r2SCAN gives K5ScO4 [#59] an energy of formation of -1.9 eV/atom. MACE-MPA-0 (machine-learned potential) gives Fe2AgGa3 [P4/mmm] (remark: doubtful: it relaxed to a cell whose proportions differ from the given one's by over 8%; without LO-TO splitting) a top optical phonon of 213 cm-1. r2SCAN predicts that YOF [#70] has a gap slope with pressure of 24.7 meV/GPa, a calculated gap slope with log volume of -3.29 eV, a calculated least direct gap slope with log volume of -3.54 eV and a hydrostatic bulk modulus of 133 GPa. r2SCAN gives CaRhIn [#62] an electron phonon coupling lambda of 0.32, a three lowest branches share of lambda of 24 %, a superconducting temperature of 0.00 K, a superconducting temperature anisotropic of 0.00 K, a Sommerfeld coefficient with phonon enhancement of 4.9 mJ/(K² mol of formula units) and a states of both spins at Fermi level of 0.52 per eV per atom. r2SCAN gives SrVH2O [I4/mcm] a largest spin moment within a sphere of 1.77 μB, a mean spin splitting in the top 1 eV of filled states of 0.001 eV, a mean spin splitting in the bottom 1 eV of empty states of 0.037 eV and a best other order less best altermagnet of 63 meV per magnetic atom. r2SCAN predicts that Pb5MgTi2Nb2O15 [#8] has an energy above hull of 14 meV/atom, a cohesive energy of 5.62 eV/atom, a density of 7.98 g/cm³ and a formation energy with spin-orbit coupling of -2.332 eV/atom. r2SCAN with spin–orbit coupling predicts that MoP4 [#15] (remark: The undoped crystal's own electrons and holes change the coefficient by 10 μV/K or more up to 10²⁰ per cm³ at 300 K, up to 10²⁰ at 600 K and up to 10²⁰ at 900 K, and the second set's often at heavier doping and lower temperature too. Those values, of which some even have their sign reversed, hang on the overlap, and on giving electrons and holes the same relaxation time. r2SCAN can close a real gap. HSE06 gives these bands a gap of 0.03 eV) has a undoped carriers of each sign (300 K) of 1.2e+20 per cm³, a undoped carriers of each sign (600 K) of 1.7e+20 per cm³ and a undoped carriers of each sign (900 K) of 2.4e+20 per cm³. r2SCAN gives the (01-12) surface plane of ZrTi3Sb4 [#146] (outermost layer a half layer of Sb, subsurface TiSb) a work function of 4.3 eV. GFN1-xTB (tight binding) gives rhombohedral graphite (C) (remark: doubtful: the k-mesh, or the interpolation on it, may be too coarse; without LO-TO splitting) a top optical phonon of 1503 cm-1. When C (diamond, Fd-3m) is measured, the highest zone-centre phonon is 1332 cm⁻¹ (single crystal, T2g, Raman). r2SCAN+U predicts that Ba2CaCuMn2F14 [#15] (remark: without LO-TO splitting) has a top optical phonon of 619 cm-1. r2SCAN predicts that Y2MgRh5B2 [#127] has an interband ε2 (0.5 eV) of 82, an interband ε2 (0.75 eV) of 28, an interband ε2 (1 eV) of 20, an interband ε2 (1.25 eV) of 19, an interband ε2 (1.5 eV) of 18 and an interband ε2 (2 eV) of 19. r2SCAN predicts that KNa(OH)2 [P21/m] has a shear modulus of 15 GPa and a Young's modulus of 37 GPa. r2SCAN+rVV10 predicts that amorphous Sb35Ge7Te58 (remark: a learned potential made the glass; its conductivities tend to be high) has a Cahill-Pohl minimum thermal conductivity at 300 K of 0.24 W/(m K), a Cahill-Pohl minimum thermal conductivity at high temperature of 0.24 W/(m K), a longitudinal speed of sound of 2.22 km/s and a transverse speed of sound of 1.18 km/s. HSE06 predicts that Ba2CrTe3 [#62] has a calculated least direct gap of 0.85 eV. r2SCAN gives SrNiZn2 [R-3m] a bulk modulus of 59 GPa. TM gives Zn2Sc2Zr [#139] an energy of formation of -0.1 eV/atom. OFR2 predicts that Ti3GeC2 [P63/mmc] has an isotropic shear modulus of 135 GPa, an isotropic Young's modulus of 326 GPa, an isotropic Poisson's ratio of 0.211, an elastic constant C11 of 374 GPa, an elastic constant C12 of 99.2 GPa and an elastic constant C13 of 101 GPa. In the lab, it shows a shear modulus of 145 GPa (polycrystal, 298 K, resonant ultrasound spectroscopy), a Young's modulus of 340 GPa (300 K, ultrasonic pulse echo) and a Poisson's ratio of 0.19 (300 K, ultrasonic pulse echo). r2SCAN gives Li4P2O7 [#2] (at 600 K) a median free path (heat carriers) of 21 nm, a median speed (heat carriers) of 3.5 km/s and a median lifetime (heat carriers) of 5.3 ps. r2SCAN gives Ti2AuGa3 [#44] an absorption of a small sphere in water (400 to 700 nm) of 12 μm²/μm³ and an absorption of a small sphere in water (700 to 1350 nm) of 4.9 μm²/μm³. r2SCAN gives BBaSiOx glass (B:Ba:Si = 66:17:17) (remark: a learned potential made the glass) a static dielectric constant of 6.568. r2SCAN gives Y3Pd2Au [P21/m] (remark: metallic, and in good metals electrons carry most of the heat) a bulk over shear modulus of 3.24, a longitudinal sound speed of 3.93 km/s, a transverse sound speed of 1.84 km/s, a mean sound speed of 2.07 km/s, a Debye temperature of 217 K and a minimum lattice thermal conductivity of 0.53 W/(m K). PET-OMat-S (machine-learned potential) gives MnNi2Cu [#139] a lowest optical phonon at the zone centre (negative if imaginary) of 191.8 cm⁻¹. HSE06 gives the (010) surface plane of Sc6GeSe2S3 [#12] (11.2 Å film) a calculated band gap of 0.0 eV. r2SCAN+rVV10 gives K2NaInCl4 [#10] a nearest neighbours (Na–Cl) of 2.90 Å, a nearest neighbours (K–Cl) of 3.03 Å and a nearest neighbours (In–Cl) of 3.10 Å. r2SCAN gives SrScPt2Cu [I-4m2] a nearest neighbours (Pt–Cu) of 2.65 Å, a nearest neighbours (Sc–Pt) of 2.65 Å and a nearest neighbours (Sr–Pt) of 3.22 Å. PBEsol gives IrCo5Ni [#65] (+3% biaxial strain in the (100) plane, other dimensions held) a mean distance to the nearest neighbour of 2.501 Å, a shortest distance from Co to its first shell of neighbours of 2.475 Å and a longest distance from Co to its first shell of neighbours of 2.602 Å. r2SCAN+rVV10 gives BaV2O6·H2O [#19] a lattice constant a of 7.343 Å, a lattice constant b of 8.982 Å and a lattice constant c of 9.514 Å. r2SCAN gives HfCoNiZn [#216] an absorption of a small sphere in water (400 to 700 nm) of 17 μm²/μm³ and an absorption of a small sphere in water (700 to 1350 nm) of 5.5 μm²/μm³. HSE06 predicts that Ga2AlB2As5 [#44] has a calculated smallest direct gap of 1.204 eV. r2SCAN+rVV10 gives InS [#166] a calculated band gap of 1.2 eV. In the lab, InS (orthorhombic, Pnnm) shows a band gap of 1.9 eV. PBEsol gives a Ta_Cu^{0} center in TaAu2Cu [#123] (32-atom cell, from the pure elements) a defect formation energy of 1.1 eV. r2SCAN with HSE06 band edges gives Hf on Si's site in 4H-SiC [P63mc] (site 2a at 0 0 0, in the growth that favours it most) a formation energy with Fermi level at valence band top (charge 0) of 3.04 eV and a formation energy with Fermi level at valence band top (charge -1) of 6.62 eV.